First-principles data

| compound | symmetry | system | functional | remark | result | measured |
|---|---|---|---|---|---|---|
| VSn2I6 | C2/m | - | N12 | - | hole eff. mass (directional harmonic avg.) 1.147 m_e; highest spin moment of any atom 2.587 Bohr magnetons | - |
| AgRuAu2 | I-4m2 | - | HSE12s | doubtful: the run may have ended in a false, metastable or unconverged electronic or spin state | frequency of the lowest Γ-point optical mode (negative values denote imaginary frequencies) -46.70 cm-1 | - |
| CaMgPt2P2 | Pmc21 | - | r2SCAN | - | bulk modulus 110 GPa | - |
| Nb3MoB8 | P6/mmm | - | r2SCAN | - | modulus of rigidity 194 GPa; modulus of elasticity 480 GPa | - |
| Ba2AuZn3In4 | P-4m2 | - | r2SCAN | - | Ba-5d N(EF) per eV per Ba atom 0.66; Au-5d N(EF) per eV per Au atom 0.11; Zn-3d N(EF) per eV per Zn atom 0.010; In-5s N(EF) per eV per In atom 0.058; In-5p N(EF) per eV per In atom 0.59 | - |
| Au2SnTe2S | Cmc21 | - | HSE06 | - | calculated electronic band gap 0.15 eV | - |
| Hf3MnFe2 | P4/mmm | - | r2SCAN | - | ρλ along the worst axis 47.6 ×10⁻¹⁶ Ω m² | - |
| La2Rh3Sn | R-3m | - | r2SCAN | - | ratio of absorption cross-section to particle volume for a small sphere suspended in water at wavelengths of 400 to 700 nm 14 μm²/μm³; ratio of absorption cross-section to particle volume for a small sphere suspended in water at wavelengths of 700 to 1350 nm 4.8 μm²/μm³ | - |
| ordered In0.25Al0.75N | Cm | Mg atom occupying an In lattice site | HSE06 | further charges may be stable | (0/−) CTL above the VBM 0.54 eV; (0/−) CTL below the CBM 2.97 eV | - |
| Hf2Ta4Al3C3 | C2/c | - | r2SCAN | - | average QTAIM charge of Hf 1.56 e; average QTAIM charge of Ta 1.05 e; average QTAIM charge of Al -0.39 e; average QTAIM charge of C -2.04 e | - |
| La4CoPd | C2/c | - | r2SCAN | - | main component Vzz of the EFG tensor at Co -7.10 ×10²¹ V/m²; electric field gradient asymmetry η at the cobalt nucleus 0.20; Co quadrupolar coupling magnitude 72.1 MHz; highest ν_NQR(Co) 15.4 MHz; main component Vzz of the EFG tensor at Pd 12.5 ×10²¹ V/m²; electric field gradient asymmetry η at the palladium nucleus 0.66 | - |
| In2Cu5Ir5 | P2/m | 1 + 1 superlattice | r2SCAN | - | volume per atom 14.4 Å³ per atom | - |
| AgAuZn6 | R-3 | - | r2SCAN | - | ρλ along the worst axis 12.1 ×10⁻¹⁶ Ω m² | - |
| Zn4TeSe3 | P-43m | - | r2SCAN+SOC | - | intrinsic electrical conductivity divided by the relaxation time at 900 K 0.00060 ×10¹⁸ per Ω m s | - |
| half-Heusler MgNiSb | - | - | r2SCAN | - | reflectance dip wavelength 560 nm; dip reflectivity R_dip 10 % | - |
| YAg | Pm-3m | - | PBEsol | - | lattice parameter a 3.583 angstrom | a = 3.61 Å (diffraction) |